Calculations on Hf3B4 in Immm with DFT-r2SCAN yield an electron–phonon mass-enhancement parameter λ of 0.25, a proportion of the total e-ph coupling strength λ carried by the three lowest-lying branches of 21 %, a critical temperature for superconductivity of 0.00 K, a Tc^aniso of 0.00 K, a phonon-enhanced Sommerfeld coefficient of 4.8 mJ/(K² mol of formula units) and a D(EF) including both spins of 0.23 per eV per atom.
Calculations on Mg3Ni2Al in Fd-3m with DFT-r2SCAN yield an electron–phonon mass-enhancement parameter λ of 0.17, a proportion of the total e-ph coupling strength λ carried by the three lowest-lying branches of 7 %, a critical temperature for superconductivity of 0.00 K, a Tc^aniso of 0.00 K, a phonon-enhanced Sommerfeld coefficient of 6.4 mJ/(K² mol of formula units) and a D(EF) including both spins of 0.38 per eV per atom.
Calculations on Zr6AuIn in Pm-3 with PBEsol + SOC yield an electron–phonon mass-enhancement parameter λ of 0.40, a proportion of the total e-ph coupling strength λ carried by the three lowest-lying branches of 13 %, a critical temperature for superconductivity of 0.31 K, a Tc^aniso of 0.32 K, a McMillan superconducting critical temperature of 0.35 K and an Allen-Dynes superconducting critical temperature of 0.36 K.
With PBEsol + SOC, we obtain for Ti2Ir3In2 in R-3m an electron–phonon mass-enhancement parameter λ of 0.25, a proportion of the total e-ph coupling strength λ carried by the three lowest-lying branches of 30 %, a critical temperature for superconductivity of 0.00 K, a Tc^aniso of 0.00 K, a phonon-enhanced Sommerfeld coefficient of 8.8 mJ/(K² mol of formula units) and a D(EF) including both spins of 0.43 per eV per atom.
With DFT-r2SCAN, we obtain for SrRh2B2 in Fddd an electron–phonon mass-enhancement parameter λ of 0.20, a proportion of the total e-ph coupling strength λ carried by the three lowest-lying branches of 16 %, a critical temperature for superconductivity of 0.00 K, a Tc^aniso of 0.00 K, a phonon-enhanced Sommerfeld coefficient of 2.4 mJ/(K² mol of formula units) and a D(EF) including both spins of 0.17 per eV per atom.
Calculations on Nb4AuIn in Cmmm with PBEsol + SOC yield an electron–phonon mass-enhancement parameter λ of 0.44, a proportion of the total e-ph coupling strength λ carried by the three lowest-lying branches of 14 %, a critical temperature for superconductivity of 0.64 K, a Tc^aniso of 0.75 K, a McMillan superconducting critical temperature of 0.74 K and an Allen-Dynes superconducting critical temperature of 0.75 K.
With DFT-r2SCAN, we obtain for Ta6RhIr in Pm-3 an electron–phonon mass-enhancement parameter λ of 0.24, a proportion of the total e-ph coupling strength λ carried by the three lowest-lying branches of 12 %, a critical temperature for superconductivity of 0.00 K, a Tc^aniso of 0.00 K, a phonon-enhanced Sommerfeld coefficient of 7.7 mJ/(K² mol of formula units) and a D(EF) including both spins of 0.33 per eV per atom.
With DFT-PBEsol, we obtain for Co8N in Fm-3m an electron-phonon mass enhancement parameter λ of minority-spin carriers of 0.52 and a transport e-ph coupling strength of minority-spin electrons of 0.52.
Calculations on MgNb2B6 in P6/mmm with DFT-r2SCAN yield an electron–phonon mass-enhancement parameter λ of 0.31, a proportion of the total e-ph coupling strength λ carried by the three lowest-lying branches of 28 %, a critical temperature for superconductivity of 0.00 K, a Tc^aniso of 0.00 K, a phonon-enhanced Sommerfeld coefficient of 4.8 mJ/(K² mol of formula units) and a D(EF) including both spins of 0.17 per eV per atom.
With PBEsol + SOC, we obtain for NaCl-type SnAs an electron–phonon mass-enhancement parameter λ of 0.47, a proportion of the total e-ph coupling strength λ carried by the three lowest-lying branches of 32 %, a critical temperature for superconductivity of 0.79 K, a Tc^aniso of 0.79 K, a McMillan superconducting critical temperature of 0.88 K and an Allen-Dynes superconducting critical temperature of 0.89 K. In the lab, it shows an electron–phonon coupling constant of 0.66 (single crystal, by McMillan's formula, inverted McMillan equation from Tc and calorimetric Debye temperature) and a superconducting temperature of 3.6 K (roughly, from the resistivity, on a crystal).
With DFT-r2SCAN, we obtain for epsilon-W2C an electron–phonon mass-enhancement parameter λ of 1.11, a proportion of the total e-ph coupling strength λ carried by the three lowest-lying branches of 30 %, a critical temperature for superconductivity of 13 K, a Tc^aniso of 13 K, a McMillan superconducting critical temperature of 14 K and an Allen-Dynes superconducting critical temperature of 15 K. As measured, W2C (hexagonal) has a superconducting temperature of 2.74 K.
Calculations on NbPd2 in Immm with DFT-r2SCAN yield an electron–phonon mass-enhancement parameter λ of 0.40, a proportion of the total e-ph coupling strength λ carried by the three lowest-lying branches of 44 %, a critical temperature for superconductivity of 0.31 K, a Tc^aniso of 0.58 K, a McMillan superconducting critical temperature of 0.35 K and an Allen-Dynes superconducting critical temperature of 0.35 K.
Calculations on La3RhIn3Sn2 in P-62m with PBEsol + SOC yield an electron–phonon mass-enhancement parameter λ of 0.20, a proportion of the total e-ph coupling strength λ carried by the three lowest-lying branches of 11 %, a critical temperature for superconductivity of 0.00 K, a Tc^aniso of 0.00 K, a phonon-enhanced Sommerfeld coefficient of 7.7 mJ/(K² mol of formula units) and a D(EF) including both spins of 0.30 per eV per atom.
Calculations on Ti4AuInN2 in P-6m2 with PBEsol + SOC yield an electron–phonon mass-enhancement parameter λ of 0.34, a proportion of the total e-ph coupling strength λ carried by the three lowest-lying branches of 16 %, a critical temperature for superconductivity of 0.10 K, a Tc^aniso of 0.15 K, a McMillan superconducting critical temperature of 0.13 K and an Allen-Dynes superconducting critical temperature of 0.13 K.
With DFT-r2SCAN, we obtain for BaCaAg4 in P6/mmm an electron–phonon mass-enhancement parameter λ of 0.22, a proportion of the total e-ph coupling strength λ carried by the three lowest-lying branches of 40 %, a critical temperature for superconductivity of 0.00 K, a Tc^aniso of 0.00 K, a phonon-enhanced Sommerfeld coefficient of 5.3 mJ/(K² mol of formula units) and a D(EF) including both spins of 0.31 per eV per atom.
With DFT-PBEsol, we obtain for CoPt2 in I4/mmm an electron-phonon mass enhancement parameter λ of minority-spin carriers of 0.58 and a transport e-ph coupling strength of minority-spin electrons of 0.61.
With DFT-PBEsol, we obtain for Fe3Pt2 in P4/mmm an electron-phonon mass enhancement parameter λ of minority-spin carriers of 0.53 and a transport e-ph coupling strength of minority-spin electrons of 0.60.
Calculations on LuNi2Ge2 in I4/mmm with DFT-r2SCAN yield an electron–phonon mass-enhancement parameter λ of 0.47, a proportion of the total e-ph coupling strength λ carried by the three lowest-lying branches of 43 %, a critical temperature for superconductivity of 0.67 K, a Tc^aniso of 0.78 K, a McMillan superconducting critical temperature of 0.78 K and an Allen-Dynes superconducting critical temperature of 0.80 K.
With PBEsol + SOC, we obtain for TaRu3 in P-6m2 an electron–phonon mass-enhancement parameter λ of 0.68, a proportion of the total e-ph coupling strength λ carried by the three lowest-lying branches of 43 %, a critical temperature for superconductivity of 4.0 K, a Tc^aniso of 4.3 K, a McMillan superconducting critical temperature of 4.4 K and an Allen-Dynes superconducting critical temperature of 4.5 K.
With DFT-r2SCAN, we obtain for eta-Ti3Zn3O an electron–phonon mass-enhancement parameter λ of 0.58, a proportion of the total e-ph coupling strength λ carried by the three lowest-lying branches of 3 %, a critical temperature for superconductivity of 3.3 K, a Tc^aniso of 3.9 K, a McMillan superconducting critical temperature of 3.7 K and an Allen-Dynes superconducting critical temperature of 3.8 K.
Calculations on Zr2NiSi in P2_1/m with DFT-r2SCAN yield an electron–phonon mass-enhancement parameter λ of 0.53, a proportion of the total e-ph coupling strength λ carried by the three lowest-lying branches of 24 %, a critical temperature for superconductivity of 1.9 K, a Tc^aniso of 1.8 K, a McMillan superconducting critical temperature of 2.1 K and an Allen-Dynes superconducting critical temperature of 2.1 K.
Calculations on Sc8C3N in R-3m with DFT-r2SCAN yield an electron–phonon mass-enhancement parameter λ of 0.14, a proportion of the total e-ph coupling strength λ carried by the three lowest-lying branches of 9 %, a critical temperature for superconductivity of 0.00 K, a Tc^aniso of 0.00 K, a phonon-enhanced Sommerfeld coefficient of 12 mJ/(K² mol of formula units) and a D(EF) including both spins of 0.38 per eV per atom.
With DFT-r2SCAN, we obtain for DyCuPb in P6_3mc an electron–phonon mass-enhancement parameter λ of 0.08, a proportion of the total e-ph coupling strength λ carried by the three lowest-lying branches of 20 %, a superconducting critical temperature Tc in the absence of 4f moments of 0.00 K, an anisotropic-gap critical temperature with the 4f electrons treated as non-magnetic of 0.00 K, a phonon-enhanced Sommerfeld coefficient of 0.91 mJ/(K² mol of formula units) and a D(EF) including both spins of 0.12 per eV per atom.
Calculations on Rh2Cu3Zn3 in Pmmm with DFT-r2SCAN yield an electron–phonon mass-enhancement parameter λ of 0.17, a proportion of the total e-ph coupling strength λ carried by the three lowest-lying branches of 36 %, a critical temperature for superconductivity of 0.00 K, a Tc^aniso of 0.00 K, a phonon-enhanced Sommerfeld coefficient of 5.8 mJ/(K² mol of formula units) and a D(EF) including both spins of 0.26 per eV per atom.